Simulation summary

tetragonal W2VTa (P4/mmm) was studied in vdW-DF-cx, where its N(E) within ~0.2 eV of EF equals 0.751 states/eV per atom and its Fermi velocity averaged over the Fermi surface equals 5.915 10⁵ m/s.
tetragonal Be2Nb3 (P4/mbm) was studied in r²SCAN, where its crystallographic density Dx equals 6.92 g/cc, its decomposition energy (negative if stable) equals -13 meV/atom, its atomisation energy per atom equals 5.53 eV atom⁻¹ and its density of states at the Fermi level equals 0.85 per eV per atom.
Within r²SCAN, hexagonal IrMg2Si (P63/mmc) is found to have a r2SCAN resistivity of a square wire of width 8 nm at 300 K of 15.4 micro-ohm cm.
Within r2SCAN+rVV10, orthorhombic Ge2Se3 (Cmc21) is found to have a crystallographic density Dx of 4.37 g/cc, a decomposition energy (negative if stable) of 156 meV/atom and an atomisation energy per atom of 3.37 eV atom⁻¹.
Within PBEsol, TaNbMoSi6 (P2221) (P2221 order with 0% unlike pairs) is found to have a N(E) within ~0.4 eV of EF of 0.294 states/eV per atom and a ΔE relative to the P2 configuration of -6.058 meV/atom.
Within r²SCAN, a two-dimensional structure of Ga2TeS (remark: doubtful) is found to have an EA of 4.36 eV.
cubic Al4Sb3As (P-43m) was studied in PBEsol, where its E_f equals -0.17 eV atom⁻¹.
Within PBE, CuHgSBr (Pmma) is found to have a crystallographic density Dx of 6.24 g/cc, a decomposition energy (negative if stable) of 28 meV/atom and an atomisation energy per atom of 2.33 eV atom⁻¹. In the lab, CuHgSBr (orthorhombic) shows a density of 6.62 g/cm³ (203 K, calculated from X-ray cell).
trigonal Co3Mn3SO5 (P31m) was studied in PBEsol (remark: not the ground state), where its crystallographic density Dx equals 6.039 g/cc, its mean nearest-neighbour distance equals 1.987 Å, its a equals 5.360 Å, its unit-cell parameter c equals 5.015 Å, its average distance d_avg from S to the 6 nearest atoms equals 2.283 Å and its average distance d_avg from O to the 6 nearest atoms equals 2.184 Å.
Within the learned potential PET-OMATPES, at its own relaxed structure and not DFT's, monoclinic VFeSiO4F (C2/c) is found to have an equilibrium volume predicted by a machine-learned interatomic potential of 11.69 Å³ per atom, a MLIP formation energy (MLIP-relaxed structures) of -2.511 eV atom⁻¹ and a machine-learned force field energy above the hull of competing phases at MLFF-optimised geometries of 49 meV/atom.
orthorhombic Os4W3Ta2 (Cmcm) (no spin) was studied in r²SCAN, where its crystallographic density Dx equals 19.71 g/cc, its atomisation energy per atom equals 8.01 eV atom⁻¹ and its density of states at the Fermi level equals 0.70 per eV per atom.
triclinic Tm2TlSCl5 (P-1) was studied in PBE (remark: 4f moments left out), where its net magnetic moment μ equals 0.00 μ_B/atom.
Within r2SCAN+rVV10, orthorhombic AuTe2Cl (Cmcm) is found to have a crystallographic density Dx of 7.48 g/cc, a decomposition energy (negative if stable) of 46 meV/atom and an atomisation energy per atom of 2.84 eV atom⁻¹.
rhombohedral PbSn2Si (R3m) was studied in PET-OMAD-S (machine-learned potential), where its B0 equals 42 GPa.
Within r2SCAN, averaged at 300 K, chalcopyrite InCuTe2 is found to have a direction-averaged hole mass of 0.524 m₀. Measurements on it find a hole mass of 0.78 m_e (single crystal, density-of-states mass from hole concentration against temperature).
rhombohedral LuLaO3 (R3c) was studied in a fit to the RPA's screening (on r2SCAN's bands), where its range-separation parameter μ equals 1.42 Å⁻¹.